1. Fr1 Se2 U1 [No. 194]: r²SCAN+rVV10 size of the spin moment per uranium atom with spin-orbit interaction included 2.51 μ_B, spin contribution to the total magnetic moment with SOC 2.89 μB per formula unit
2. lead(IV) sulfide [No. 58]: r²SCAN+rVV10 Bader partial charge averaged over Pb sites 1.07 e, Bader partial charge averaged over S sites -0.54 e
3. PbHfO3/BiAl0.5Y0.5O3 on KTa0.75Nb0.25O3(001): a dielectric-dependent hybrid+SOC (remark: this method failed a lab check: barrier for electrons) conduction band offset (BiAl$_{0.5}$Y$_{0.5}$O$_3$ relative to PbHfO$_3$) 0.231 eV
4. Be1 Cd4 Se5 [No. 82]: r²SCAN+rVV10 energy above the convex hull 15 meV atom⁻¹, cohesive energy 3.03 eV per atom, D$_{calc}$ 5.54 g/cm³
5. Fe1 Rh9 W2 [No. 123]: r2SCAN net magnetization 0.00 μB per atom
6. manganese tetraboride [No. 58], at 300 K: r2SCAN wavenumber below which vibrational modes carry 50% of the heat current 164 cm^-1, wavenumber below which vibrational modes carry 90% of the heat current 323 cm^-1
7. wurtzite gallium nitride [No. 186]: r2SCAN C11 363 GPa, C12 133 GPa, C13 95.0 GPa, C33 401 GPa, C44 98.0 GPa [experimental value: C11 390 GPa (wurtzite), C12 145 GPa (single crystal, 300 K), C13 106 GPa (single crystal, 300 K), C33 390 GPa (wurtzite, 298 K), C44 101 GPa (wurtzite)]
8. Ba3 S2 Te1(10-10) [No. 164], half a plane of BaTe termination above BaS, from the bulk band edges: r²SCAN+rVV10 surface IP 4.46 eV
9. BaMnMoO6 [P312]: HSE06 computed minimum direct band gap 3.43 eV
10. cubic aluminum arsenide, As-site Te neighboring an Al vacancy: r2SCAN minimum computed energy of the pair at 4.71 Å relative to the pair at its shortest separation (total charge -2) 0.82 eV
11. Mg4 Pd5 Sb4 [No. 160]: r2SCAN T$_{lum}$ (film thickness 10 nm) 69 %, hyperbolic window width 0.00 eV, average interband contribution to Im(ε) in the 800–2500 nm range 20
12. Sr2BiF8 [Immm]: r2SCAN T$_{lum}$ (film thickness 10 nm) 92 %, hyperbolic window width 0.62 eV, average interband contribution to Im(ε) in the 800–2500 nm range 0.17
13. orthorhombic gallium(III) selenide: r²SCAN and r²SCAN+rVV10 total (electronic + ionic) dielectric constant 10.3
14. Fe4 Ir1(001) [No. 87]: r2SCAN surface energy γ 2.72 J m⁻²
15. Mn2ZnSn [Cmcm]: r²SCAN+rVV10 computed band gap E$_g$ 0.00 eV
16. Cd1 In1 P1 Se1 [No. 160]: r²SCAN+rVV10 298 K rms displacement ⟨u_c²⟩^(1/2) of cadmium atoms 0.125 Å, rms displacement of Cd perpendicular to c at 298 K 0.143 Å, 298 K rms displacement ⟨u_c²⟩^(1/2) of indium atoms 0.118 Å, rms displacement of In perpendicular to c at 298 K 0.108 Å, 298 K rms displacement ⟨u_c²⟩^(1/2) of phosphorus atoms 0.113 Å, rms displacement of P perpendicular to c at 298 K 0.102 Å